ZrNb2As (space group Cmcm)
functional: r²SCAN
states at the Fermi level: 0.44 per eV per atom

tetragonal MnCuAs (space group P4/nmm)
functional: r²SCAN
unscreened plasma energy of free electrons: 2.14 eV
least unscreened plasma energy over polarisations: 0.90 eV
lowest plasmon: 16.94 eV
sunlight absorbed by an opaque piece: 50 %
daylight through a 10 nm film: 20 %
width of hyperbolic range: 0.00 eV

magnesium metavanadate (MgV2O6) (space group C2/m), (010) biaxial strain, ε = -0.8%
functional: HSE06
volume: 13 Å³/atom
experiment: unstrained MgV2O6 (C2/m): volume 11.28 Å³/atom (diffraction)

Ga2AlN3 (space group Imm2), temperature: 300
functional: HSE06
lattice thermal conductivity in its best direction at 300 K by the Boltzmann equation in HSE06: 152.18 W/(m K)
mean lattice thermal conductivity with one isotope of each element at 300 K by the Boltzmann equation in HSE06: 138.83 W/(m K)
share of the heat-carrying phonons' scattering that is by four-phonon collisions at 300 K by the Boltzmann equation in HSE06: 2.0 %
free path beyond which half of the heat is carried at 300 K by the Boltzmann equation in HSE06: 376.7 nm
lattice thermal conductivity along a at 300 K by the Boltzmann equation in HSE06: 152.18 W/(m K)
lattice thermal conductivity along b at 300 K by the Boltzmann equation in HSE06: 115.27 W/(m K)

Ag2C3Se3 (110) surface (space group P-1)
functional: the study of adsorption in HSE06+D4 (starting from r2SCAN's structures)
remark: at this coverage
adsorption energy of H by HSE06+D4: -0.153 eV

Ca2ScSbO6 (space group P21/c), at T = 600 K
functional: r²SCAN
median free path (heat carriers): 19 nm
median speed (heat carriers): 3.9 km/s
median lifetime (heat carriers): 4.0 ps

Na4Ru(NO2)6·H2O (space group C2/c)
functional: r²SCAN
formation energy: -0.9 eV/atom

Hf2ZrN4 (space group Cmcm)
functional: r2SCAN + spin-orbit coupling
remark: The undoped crystal's own electrons and holes change the coefficient by 10 μV/K or more up to 10¹⁸ per cm³ at 300 K, up to 10¹⁹ at 600 K and up to 10²⁰ at 900 K, and the second set's often at heavier doping and lower temperature too. Those values, of which some even have their sign reversed, hang on the gap, and on giving electrons and holes the same relaxation time. r2SCAN usually makes a gap too narrow. HSE06 gives these bands a gap of 0.72 eV
undoped conductivity over relaxation time (c, 300 K): 0.024 ×10¹⁸ per Ω m s
undoped conductivity over relaxation time (c, 600 K): 0.72 ×10¹⁸ per Ω m s
undoped conductivity over relaxation time (c, 900 K): 2.7 ×10¹⁸ per Ω m s

Fe7Zn (space group I4/mmm)
functional: r²SCAN
unscreened plasma energy of free electrons: 5.01 eV
least unscreened plasma energy over polarisations: 4.88 eV
lowest plasmon: 15.82 eV
plasmonic quality −ε1/ε2 at 633 nm: 0.18
sunlight absorbed by an opaque piece: 37 %
daylight through a 10 nm film: 27 %

La3Rh3Ga2 (space group Cmcm)
functional: r²SCAN
resistivity times mean free path along worst axis: 58.8 ×10⁻¹⁶ Ω m²

P4/nmm PrOI(001) on P-3m1 BaMg2Bi2(0001)
functional: r2SCAN+rVV10
work of separation: 0.26 J/m²
shortest distance across: 3.17 Å
interface dipole: -0.48 eV

Ba3P6N8O6 (space group P-3)
functional: r²SCAN
calculated band gap: 5.1 eV

NbBO4 (space group I41/amd)
functional: AFQMC on cohesion (with the RPA's size correction)
cohesive energy by AFQMC: 6.81 eV per atom
share of the cohesive energy that comes from correlation: 37 %

Co4Pt3 (space group I4/mmm)
functional: PBEsol+DMFT
calculated band gap: 0.0 eV

SiGe9 (space group I-4m2), -1.6% uniaxial strain along [110]
functional: GFN1-xTB (tight binding)
remark: without LO-TO splitting
highest zone-center phonon: 315 cm-1

Sr4Al5 (space group P63/mmc)
functional: r²SCAN
volume: 29 Å³/atom

ThSiS (space group I4/mmm)
functional: r2SCAN + spin-orbit coupling
remark: The undoped crystal's own electrons and holes change the coefficient by 10 μV/K or more up to 10²¹ per cm³ at 300 K, up to 10²¹ at 600 K and up to 10²¹ at 900 K, and the second set's often at heavier doping and lower temperature too. Those values hang on the overlap, and on giving electrons and holes the same relaxation time. r2SCAN can close a real gap. HSE06 gives these bands no gap
undoped carriers of each sign (300 K): 3.9e+20 per cm³
undoped carriers of each sign (600 K): 4.7e+20 per cm³
undoped carriers of each sign (900 K): 5.9e+20 per cm³

monoclinic HfO2(11-1) on top of orthorhombic Rb2PtS2(013)
functional: r2SCAN+rVV10
work of separation: 0.854 J/m²
shortest distance across: 2.67 Å
interface dipole: 1.42 eV

TiPtPd2 (space group Cmcm)
functional: r²SCAN
density of states within about 0.2 eV of the Fermi level: 0.321 states/eV per atom

L12 CrPt3 (space group Pm-3m)
functional: r²SCAN
bulk modulus: 237 GPa

CoPt3 (space group Pmmm)
functional: r²SCAN
colour CIELAB (L*): 87
colour CIELAB (a*): -1
colour CIELAB (b*): 3
colour CIELAB (C*): 3

Ge4SeS3 (space group P-1)
functional: r2SCAN+rVV10
remark: without LO-TO splitting
highest zone-center phonon: 324 cm-1

Fr3Lu(PO4)2 (space group P-3m1), Mg(Lu)
functional: HSE06
remark: further charges may be stable
transition level above valence band (0/-1): 0.87 eV
transition level below conduction band (0/-1): 5.21 eV

MnSnTeO6 (space group P321)
functional: r2SCAN+U
magnetisation: 0.18 T
experiment: saturation moment per atom 0.5444 μB (chiral trigonal, MnSb2O6 type, powder, 2.5 K, pulsed-field magnetisation)

Ni7Au2 (space group P-31m)
functional: r²SCAN
reflectance (450 nm): 62 %
reflectance (550 nm): 68 %
reflectance (633 nm): 71 %
reflectance (650 nm): 72 %

Cr2Ni9Sb (space group P4/mmm)
functional: r²SCAN
width of hyperbolic range: 0.00 eV
mean interband ε2 from 800 to 2500 nm: 51

WC-type ruthenium monoboride
functional: r²SCAN
unscreened plasma energy of free electrons: 5.98 eV
least unscreened plasma energy over polarisations: 3.77 eV
lowest plasmon: 13.57 eV
interband onset: 0.68 eV
sunlight absorbed by an opaque piece: 48 %
daylight through a 10 nm film: 31 %

Sr3SbP (space group P21/c)
functional: r2SCAN+rVV10
elastic constant (C11): 83.0 GPa
elastic constant (C12): 21.1 GPa
elastic constant (C13): 18.4 GPa
elastic constant (C22): 62.1 GPa
elastic constant (C23): 24.6 GPa
elastic constant (C33): 49.6 GPa

LaAl2C2 (space group P-3m1)
functional: PBEsol
remark: without LO-TO splitting
highest zone-center phonon: 581 cm-1

D022 VPt3
functional: LDA
magnetic moment: 0.0 μB/atom
experiment: saturation moment per atom 0.025 μB (4.2 K, high-field magnetization to 150 kOe)

Mg3Ir3Si8 (space group F-43m), (111) surface, ending in 3 Ir over Si and, on the other side, ending in Mg over 6 Si
functional: r²SCAN
mean surface energy: 1.22 J/m²
mean tensile surface stress averaged over directions: 0.3 N/m

Au4Zn3Al (space group I4/mmm)
functional: r²SCAN
unscreened plasma energy of free electrons: 8.76 eV
least unscreened plasma energy over polarisations: 8.55 eV
plasmonic quality −ε1/ε2 at 633 nm: 0.71
sunlight absorbed by an opaque piece: 21 %
daylight through a 10 nm film: 19 %
width of hyperbolic range: 0.00 eV